First-principles data

[r2SCAN+rVV10 with HSE06 band edges] rock-salt BaSe in Fm-3m, La on Ba's site, in the growth that favours it most: formation energy with Fermi level at valence band top (charge +1) = -2.40 eV, formation energy with Fermi level at valence band top (charge 0) = 0.37 eV
[r2SCAN with HSE06 band edges] half-Heusler LiAlGe, Cr at the Li position (Cr_Li), in the growth that favours it most (remark: further charges may be stable): formation energy with Fermi level at valence band top (charge +1) = 1.47 eV, formation energy with Fermi level at valence band top (charge 0) = 0.94 eV
[r2SCAN+rVV10] CaLaAuTe3 in C2/m, monoclinic: quadrupole coupling size (La) = 11.4 MHz, highest NQR line (La) = 2.41 MHz
[r2SCAN+rVV10 with HSE06 band edges] rhombohedral CuAlO2(01-12)/monoclinic TiS3(001) stack: valence offset (film less substrate) = -0.0992 eV, conduction offset (film less substrate) = 2.31 eV
[r2SCAN] amorphous LaScO3 on 4H-SiC (remark: a learned potential made the glass): insulator density = 5.050 g/cm³, insulator's optical permittivity = 4.164
[PBEsol] MgCu2-type ZrV2: bulk modulus = 152 GPa [expt.: bulk modulus = 135.1 GPa (resonant ultrasound spectroscopy)]
[r2SCAN+rVV10] GeAsTe3 in P-31m, trigonal: bulk over shear modulus = 1.93, longitudinal sound speed = 2.86 km/s, transverse sound speed = 1.58 km/s, mean sound speed = 1.76 km/s, Debye temperature = 168 K, minimum lattice thermal conductivity = 0.34 W/(m K)
[r2SCAN] VPd2Pt9 in P4/mmm, tetragonal: magnetisation = 0.038 T, spin polarisation at Fermi level = 25 %
[r2SCAN] Sc6SbS4 in Cmcm, Sb 3d core level, reference: antimony, in space group 166: binding energy from the Fermi level = 527.77 eV, binding energy shift = -0.43 eV, initial state part of the shift = -0.62 eV, screening part of the shift = 0.20 eV
[r2SCAN] SrSnSe2F in P4/nmm, tetragonal: daylight through a 10 nm film = 72 %, width of hyperbolic range = 0.99 eV, mean interband ε2 from 800 to 2500 nm = 1.3
[HSE06] TaV2Ni6Zn3 in Cmmm, orthorhombic: bulk modulus = 184 GPa
[HSE06] BeO in P63mc, Cu migration by the vacancy mechanism, wurtzite, on Be's site, paired with a vacancy of Be, charge -2, unpaired electrons: 1: migration barrier (within the (0 0 1) plane) = 1.99 eV, top of the highest hop in which the guest moves = 0.64 eV
[r2SCAN+U] FeIrO4 in P2/c, monoclinic: sizes of spin moments (with spin-orbit coupling, Fe) = 3.87 μB, sizes of spin moments (with spin-orbit coupling, Ir) = 0.52 μB, net spin moment (with spin-orbit coupling) = 3.33 μB per formula unit
[r2SCAN] GdAuAl4Ge2 in R-3m, rhombohedral: interband ε2 (0.5 eV) = 21, interband ε2 (0.75 eV) = 14, interband ε2 (1 eV) = 9.3, interband ε2 (1.25 eV) = 13, interband ε2 (1.5 eV) = 15, interband ε2 (2 eV) = 19
[PBEsol] In3PSb2 in Imm2, orthorhombic: formation energy = -0.09 eV per atom
[r2SCAN+U shifted to the HSE06 gap] NaPbFeO4 in Pmc21, orthorhombic: computed onset above band gap = 0.75 eV, onset of direct absorption at 10 per μm = 3.20 eV, direct absorption at 589 nm = 0.013 per μm, efficiency of an ideal solar cell 0.5 μm thick by direct absorption = 6.7 %
[r2SCAN] Ti4NiPd in P4/mmm, tetragonal: reflectance (450 nm) = 53 %, reflectance (550 nm) = 59 %, reflectance (633 nm) = 60 %, reflectance (650 nm) = 61 %
[r2SCAN] Ag5Zn in Cm, monoclinic: states at the Fermi level = 0.26 per eV per atom
[r2SCAN+rVV10] Ba5PdI4 in C2/m, monoclinic: nearest neighbours (Ba–Pd) = 3.00 Å, nearest neighbours (Ba–I) = 3.50 Å
[r2SCAN with HSE06 band edges] Co3Os/amorphous HfSiO4 gate stack (remark: a learned potential made the glass; doubtful): hole barrier = 4.307 eV
[r2SCAN] Hg3BeS4 in I-42m: electron density of states mass = 0.11 m_e, effective density of conduction states at 300 K = 9.6e+17 per cm³, distance to the next conduction band = 2.07 eV, hole mass = 0.72 m_e, hole density of states mass = 1.3 m_e, effective density of valence states at 300 K = 3.6e+19 per cm³
[r2SCAN+U] NaW7O17(PO4)2 in P1, triclinic: nearest neighbours (P–O) = 1.52 Å, nearest neighbours (W–O) = 1.78 Å, nearest neighbours (Na–O) = 2.41 Å
[r2SCAN+U] Sr2MgFeO6 in Fm-3m, cubic: electrons per atom (filled shells, Fe 3d) = 5.6, band centre from the Fermi level (filled shells, Fe 3d) = -5.42 eV, electrons per atom (filled shells, O 2p) = 5.1, band centre from the Fermi level (filled shells, O 2p) = -2.18 eV
[r2SCAN+rVV10] Ge25Sb25Se50 glass (remark: a learned potential made the glass; this method failed its lab check; its conductivities tend to be low): Allen-Feldman thermal conductivity (100 K) = 0.153 W/(m K), Allen-Feldman thermal conductivity (150 K) = 0.162 W/(m K), Allen-Feldman thermal conductivity (200 K) = 0.166 W/(m K), Allen-Feldman thermal conductivity (250 K) = 0.168 W/(m K), Allen-Feldman thermal conductivity (400 K) = 0.170 W/(m K), Allen-Feldman thermal conductivity (500 K) = 0.170 W/(m K)
[r2SCAN] Ba4PbTi2SnO12 in P4/mmm, tetragonal: formation energy = -2.79 eV per atom
[r2SCAN+U+rVV10] CuAs2F8 in C2/m, monoclinic: quadrupole coupling size (As) = 184 MHz, highest NQR line (As) = 94.0 MHz
[r2SCAN] Mn3Ni7Ge2 in I4/mmm, tetragonal: log moment slope with log volume = 0.53, hydrostatic bulk modulus = 173 GPa
[r2SCAN] MgCdTi2O6 in R3: nearest neighbours (Ti–O) = 1.87 Å, nearest neighbours (Mg–O) = 2.07 Å, nearest neighbours (Cd–O) = 2.20 Å
[r2SCAN+rVV10] Rb2SiCl5F in I4mm, tetragonal: hole mass (in the ab plane) = 1.2 m_e
[r2SCAN] GeSiO4 in P3121, at 600 K: lattice thermal conductivity = 2.9 W/(m K), isotopically pure lattice thermal conductivity = 2.9 W/(m K), lattice thermal conductivity in 100 nm grains = 2.3 W/(m K), lattice thermal diffusivity = 1.0 mm²/s, isochoric heat capacity = 2.73 MJ/(m³ K), heat capacity weighted anharmonic linewidth percent of frequency = 4.0
[r2SCAN] (0001)-oriented LaPt2In surface in P63/mmc, hexagonal, La-terminated, with Pt beneath: work function = 2.30 eV
[HSE06] NaBa2CeS4 in P2/m: computed band gap = 2.42 eV